BEEF-vdW gives ordered SbGaS0.5Se2.5 (#164) a minimum optical phonon frequency ω_min at the Γ point (imaginary modes negative) of -126.2 1/cm.
r2SCAN gives Ti3PdIn2 (#123) a worst-axis resistivity scaling figure of merit ρ0 × λ of 75.8 ×10⁻¹⁶ Ω m².
r2SCAN gives Am3TaO7 (Cmcm) a volume of 14.2 A^3/atom.
r2SCAN+rVV10 gives amorphous indium zinc oxide (Zn/(In+Zn) = 0.48) (remark: a learned potential made the glass) a volumetric mass density of 6.387 g/cm3, an E of 100.629 GPa, a mean cationic coordination number ⟨CN⟩ of 4.955, an average nearest-neighbor bond length of 2.091 angstrom and a ΔEf of -1.672 eV per atom.
r2SCAN, harmonic gives Zr3NiAl2N (Fd-3m) a minimum optical phonon frequency at q = 0 (r2SCAN, imaginary given as negative) of 125 1/cm, a highest optical phonon frequency at the Gamma point calculated with r2SCAN without LO/TO splitting of 540 1/cm, an ω_min at cell-doubling q-points (r2SCAN, negative if imaginary) of 92 1/cm, a r²SCAN minimum phonon frequency (negative if imaginary, otherwise set to 0) of 0 1/cm, a highest frequency in the r²SCAN phonon dispersion of 540 1/cm and an average phonon frequency ⟨ω⟩ calculated with r2SCAN of 256 1/cm.
HSE06 predicts that rubidium dimolybdate (#40) has a calculated smallest direct gap of 4.87 eV and a calculated fundamental gap including spin–orbit effects of 4.82 eV.
r2SCAN gives KTlHgF6 (P312) a distance to the convex hull of 54 meV/atom, a cohesive energy (E_coh) of 3.06 eV per atom, a ρ_calc of 5.52 g/cm3 and a formation energy E_f calculated with spin–orbit coupling (SOC) of -2.073 eV per atom.
r2SCAN+rVV10 predicts that K4Ac3PuS8 (#166) has a distance to the convex hull of 11 meV/atom, a cohesive energy (E_coh) of 4.85 eV per atom, a ρ_calc of 4.67 g/cm3 and a formation energy E_f calculated with spin–orbit coupling (SOC) of -2.120 eV per atom.
r2SCAN gives SrMgSn(PO4)2 (#2) a hole eff. mass (a direction) of 0.94 mₑ.
r2SCAN with HSE06 band edges predicts that a silicon vacancy (V_{Si}) in CaZrSi2O7 (#5) has a trap level Et − Ev (2+/3+) of 1.51 eV, a trap depth Ec − Et (2+/3+) of 5.08 eV, a trap level Et − Ev (+/2+) of 1.94 eV, a trap depth Ec − Et (+/2+) of 4.65 eV, a trap level Et − Ev (0/+) of 2.25 eV and a trap depth Ec − Et (0/+) of 4.35 eV.
HSE06 gives the ZnTe(110)/InP(110) heterojunction (remark: this method missed its lab check) a conduction band offset of ZnTe with respect to InP of 0.98 eV.
r2SCAN+rVV10 with HSE06 band edges gives the TiC(100)/CuBSe2(110) interface (remark: this method failed a lab check: a barrier's change between two metals on one substrate) a barrier height ΦBn of 1.88 eV and a barrier height ΦBp of 0.47 eV.
r2SCAN shifted to the HSE06 gap predicts that BaRhAsO6 (#149) has a calculated excess of the optical onset over the energy gap of 0.15 eV, a direct absorption onset at α = 10 μm⁻¹ of 1.93 eV, a linear absorption coefficient (direct transitions, 589 nm) of 8.2 per μm and an ideal PCE at 0.5 μm absorber thickness (direct transitions only) of 22.7 %.
r2SCAN gives LaPtIn2 (#63) a N_5d(EF) of La in states/(eV·La atom) of 1.05, a N_4f(EF) of La in states/(eV·La atom) of 0.076, a N_5d(EF) of Pt in states/(eV·Pt atom) of 0.16, a N_5s(EF) of In in states/(eV·In atom) of 0.062 and a N_5p(EF) of In in states/(eV·In atom) of 0.52.
r2SCAN gives RuRh4Pd (#123) an on-site magnetic moment m_Ru of -0.11 μB and an on-site magnetic moment m_Pd of 0.18 μB.
r2SCAN+DMFT at 600 K with J = 1.15 eV and a fixed double counting gives orthorhombic dimanganese boride (j: 1.15, double counting: fixed, bands: r2scan, kelvin: 600) a magnetic-ion contribution to the states at the poorer edge of the DMFT gap (0 if there is no gap or a wide band sets it) of 0.00 %.
r2SCAN gives RhGa2 (#62) a real part of the relative permittivity at 633 nm of 10 and an ε″(633 nm) of 19.
r2SCAN gives SrCaYAgSe4 (#10) (-1.6% biaxial strain parallel to (001)) a lattice parameter along the a axis of 7.092 angstrom, a unit-cell parameter b of 4.142 angstrom, a cell length c of 7.448 angstrom, a ρ_calc of 5.139 g/cm3, a ⟨dNN⟩ of 2.900 angstrom and a shortest bond length from Se to its first coordination sphere of 2.848 angstrom.
r2SCAN predicts that the 119Sn Mössbauer spectrum of BaAgAuSn2 (I-4m2) has a chemical isomer shift of tin relative to SnO2 or CaSnO3 of 2.01 mm/s, a Sn Mössbauer ΔEQ of -0.81 mm/s, an electric field gradient (EFG) Vzz at tin nuclei of 9.23 ×10²¹ V/m² and an asymmetry parameter η of the Sn EFG tensor of 0.58.
r2SCAN gives a neutral oxygen vacancy (V_{O}) in ZrSi2O6 (#15) (8f position, fractional coordinates 0.14, 0.5, 0.96, oxygen-rich environment) an unrelaxed defect formation energy of 6.63 eV and a change in net magnetic moment of 0.0 μB.
HSE06 + SOC gives p-type conduction in K2SnO2 (#19) a Seebeck coefficient (1e+18 cm⁻³ doping, 600 K) of 660 μV K⁻¹, a Seebeck coefficient (1e+19 cm⁻³ doping, 600 K) of 462 μV K⁻¹, a Seebeck coefficient (1e+20 cm⁻³ doping, 600 K) of 268 μV K⁻¹ and a Seebeck coefficient (1e+21 cm⁻³ doping, 600 K) of 100 μV K⁻¹.
r2SCAN+rVV10 predicts that C8H7BaNO5 (#2) has an average electron effective mass of 2.70 mₑ.
r2SCAN with HSE06 band edges predicts that interstitial O in HoTaO4 (C2/c) has a zero-phonon line for hole capture in charge state -1 of 2.90 eV, a reorganization energy for hole capture by the q = -1 defect of 2.05 eV, a mean energy of the phonons coupled to hole capture by a centre of charge -1 of 29 meV, a lower bound on the Huang–Rhys factor S for hole capture in charge state -1 of 70.9, a classical barrier for nonradiative hole capture in charge state -1 of 0.09 eV and a free-to-bound emission peak (radiative hole capture, initial q = -1) of 0.85 eV.
r2SCAN+D3(BJ) gives BaSiF6 (Fm-3m) (+1.5% biaxial strain in the (001) plane) (remark: without LO-TO splitting) a highest phonon wavenumber at q = 0 (without LO–TO splitting) of 711 1/cm.
r2SCAN+rVV10 gives (NH4)2C8O4F4 (C2/m) an elastic modulus c44 of 2.9 GPa, an elastic modulus c55 of 19.9 GPa, an elastic modulus c66 of 2.5 GPa, an elastic modulus c15 of -5.6 GPa, an elastic modulus c25 of -1.9 GPa and an elastic modulus c35 of -2.1 GPa.
r2SCAN + SOC gives CoRh5Ga4 (#123) a cobalt orbital moment m_orb for S ∥ c of 0.099 μB and an orbital moment of Co for a-axis magnetisation of 0.088 μB.
r2SCAN gives Sc4IrIn3 (#123) a DOS at the Fermi level (SOC included) of 0.45 per eV per atom.
r2SCAN predicts that Rh2GaB2 (I4/mmm) has an unscreened free-carrier plasma energy ħω_p of 4.33 eV, a smallest principal value of unscreened ħω_p of 2.71 eV, a lowest plasmon energy of 10.27 eV, a solar absorptance αs (opaque) of 49 %, a light transmittance τv of a 10 nm layer of 44 % and a hyperbolic bandwidth of 0.14 eV.
r2SCAN+rVV10 predicts that La8Sb3AsTe4 (R-3m) has a ΔHf of -1.76 eV per atom.
r2SCAN+rVV10 gives SrNbNO2 (#108) a calculated smallest direct gap of 1.788 eV. As measured, SrNbNO2 (alloy, I4/mcm) has a band gap of 1.9 eV (optical absorption edge).
PBEsol predicts that V3PO7 (#160) (moments aligned ↑↑↓) has a ⟨dNN⟩ of 1.726 angstrom.
r2SCAN predicts that U4Ru7As6 (#229) has a DOS at the Fermi level (SOC included) of 0.59 per eV per atom.